trigonal Mg3IrCu2 in P-3m1 / DFT (PBEsol) / bulk modulus B 98 GPa
BaZrO3 in I4/mcm / r2SCAN meta-GGA / average ħω_LO 69 meV
amorphous Ta0.51Ti0.32Hf0.17O2.25 / r2SCAN with HSE06's shift (remark: a learned potential made the glass) / calculated Tauc gap 4.35 eV / refractive index at a wavelength of 633 nm 2.169
cubic Bi12VO20 in I23, at 300 K / r2SCAN+U / wavenumber below which vibrational modes carry 50% of the heat current 27 1/cm / wavenumber below which vibrational modes carry 90% of the heat current 187 1/cm
tetragonal CaCu2Al2 in I4/mmm, neutral V_Al center (4-fold site), 30-atom cell / r2SCAN meta-GGA / DOS within ~0.4 eV of EF 0.461 states/eV per atom
YBi2IrO8 in Cmmm / r2SCAN meta-GGA (remark: has imaginary modes; without LO-TO splitting) / highest phonon wavenumber at q = 0 (without LO–TO splitting) 611 1/cm
Tl3Pa2PuTe6 in C2/m / r2SCAN+rVV10 / energy above the convex hull 27 meV/atom / E_coh 4.15 eV atom⁻¹ / calculated density 8.35 g/cm^3 / formation energy with SOC -0.806 eV atom⁻¹
rhombohedral Mg4Te3Se in R3m, at 300 K / r2SCAN+rVV10 / median free path ℓ of the phonons that carry heat 83 nm / median group speed of heat-conducting phonon modes 2.0 km s⁻¹ / median heat-carrier lifetime 40 ps
K2Te3 in Pnma / r2SCAN+rVV10 / me* 0.28 mₑ
tetragonal ZnBeSe2 in I-42d / r2SCAN meta-GGA / G-modulus 41 GPa / E 104 GPa
alpha-Mg3Bi2, (0001) surface plane, half a layer of Mg termination above Bi / r2SCAN+rVV10 / γ_surf 0.45 J/m2
tetragonal Na4USe5 in I4/m / r2SCAN+rVV10 / average QTAIM atomic volume of Na 9.3 Å^3 / average QTAIM atomic volume of U 19.1 Å^3 / average QTAIM atomic volume of Se 38.0 Å^3
AlF3 (11-20)/TeO3 (11-20) interface, fit 2 / r2SCAN+rVV10 with HSE06 band edges / valence-band offset (film minus the substrate) -1.88 eV / conduction-band offset (film minus the substrate) 5.72 eV
tetragonal SrHBr in P4/nmm, electron transport / HSE06 + spin-orbit coupling / (S²σ/τ)_max at T = 300 K subject to abs(S) ≥ 100 μV/K 3.2 ×10¹⁰ W/(m K² s) / (S²σ/τ)_max at T = 600 K subject to abs(S) ≥ 100 μV/K 11 ×10¹⁰ W/(m K² s) / (S²σ/τ)_max at T = 900 K subject to abs(S) ≥ 100 μV/K 37 ×10¹⁰ W/(m K² s)
monoclinic SrCuSbTe3 in P21/m / r2SCAN + spin-orbit coupling (remark: The undoped crystal's own electrons and holes change the coefficient by 10 μV/K or more up to 10¹⁹ per cm³ at 600 K and up to 10²⁰ at 900 K, and the second set's often at heavier doping and lower temperature too. Those values, of which some even have their sign reversed, hang on the gap, and on giving electrons and holes the same relaxation time. r2SCAN usually makes a gap too narrow. HSE06 gives these bands a gap of 0.89 eV) / intrinsic electron or hole concentration at 300 K 5.9e+15 per cm³ / intrinsic electron or hole concentration at 600 K 1.2e+18 per cm³ / intrinsic electron or hole concentration at 900 K 9.2e+18 per cm³
nitratine (NaNO3) in R-3c / r2SCAN meta-GGA / Frohlich constant for electrons 10.6 / αh 22.3 / average ħω_LO 33 meV
tetragonal PdPt2Au9 in P4/mmm / r2SCAN meta-GGA / L* (CIELAB colour) 78 / a* 6 / CIE 1976 b* coordinate 0.00 / CIELAB chroma 6
tetragonal La2ZrN2S2 in I4/mmm / r2SCAN + spin-orbit coupling / spin-splitting energy ΔE (VB) 0.00 meV / valence-band spin-splitting coefficient α 0.00 eV Å / SOC-induced conduction-band spin splitting 0.00 meV / linear spin-splitting coefficient of the conduction band 0.00 eV Å
Ba3SiO5 in P-43m / r2SCAN meta-GGA / energy spacing of the two uppermost valence bands 0.00 eV
tetragonal URh5Zn2 in I4/mmm / r2SCAN meta-GGA / bare plasma frequency ωpl 2.38 eV / Fermi-surface rms average of vF 2.57 ×10⁵ m/s / product of resistivity and mean free path 24.6 ×10⁻¹⁶ Ω m² / ωp,min 1.55 eV / Drude plasma energy (maximum over directions) 2.70 eV / product of resistivity and electron mean free path along the most favourable axis 19.1 ×10⁻¹⁶ Ω m²
MnPt2Cu5 in Pbam / r2SCAN meta-GGA / mean Bader charge on manganese atoms 0.91 e / mean Bader charge on platinum atoms -0.84 e / mean Bader charge on copper atoms 0.15 e
trigonal CsRhSe2 in P-3m1, neutral Rh_i center, 36-atom cell, from the pure elements / HSE06 hybrid DFT (remark: doubtful: it includes the strain energy of another functional's geometry) / ΔEf 2.34 eV
Hf3AlN (001) with a V3Ge (111) overlayer / r2SCAN+rVV10 / interfacial work of separation 4.00 J/m2 / minimum distance across the interface d_min 1.98 angstrom / Φ(film) − Φ(substrate) 0.22 eV
monoclinic Hg3USe2F6 in C2/m / r2SCAN+rVV10 / effective hole mass for density of states calculations 3.9 mₑ / effective density of states for holes at T = 300 K 2e+20 per cm³ / energy separation to the next valence band of the same spin 1.52 eV
monoclinic HfPdAu4 in C2/m / r2SCAN meta-GGA / bulk modulus B 170 GPa
orthorhombic CaPdZn2 in Cmcm / r2SCAN meta-GGA / formation energy per atom -0.51 eV atom⁻¹
HfTa5Mn4 in P4/mmm / r2SCAN meta-GGA / interband imaginary permittivity ε″ at 3 eV 27 / interband imaginary permittivity ε″ at 5 eV 15
monoclinic Sb2SiO5 in P21/c / r2SCAN meta-GGA / bulk modulus B 11 GPa
rhombohedral Sc3Ni8Ge in R3m / r2SCAN meta-GGA / formation energy per atom -0.42 eV atom⁻¹
L12 Pt3Sn in Pm-3m, -1% biaxial strain in the (001) plane / HSE06 hybrid DFT / atomic volume 16.0 A^3/atom; vs lab value: unstrained Pt3Sn (Pm-3m): volume = 16.00 Å³/atom (diffraction)
LiScSi2O6 in C2/c, (110) surface, ending in O over Sc, from the bulk band edges / HSE06 hybrid DFT / E_vac − E_CBM 1.63 eV
Sr2Cr2OSe2F2 in I4/mmm / r2SCAN meta-GGA / largest on-site spin moment (sphere-integrated) 2.96 Bohr magnetons / average spin splitting within 1 eV below the valence band maximum 0.129 eV / mean spin splitting ⟨ΔEs⟩ of the empty bands (lowest 1 eV) 0.39 eV / min E(other magnetic orders) − min E(altermagnetic orders) 0.0 meV per magnetic atom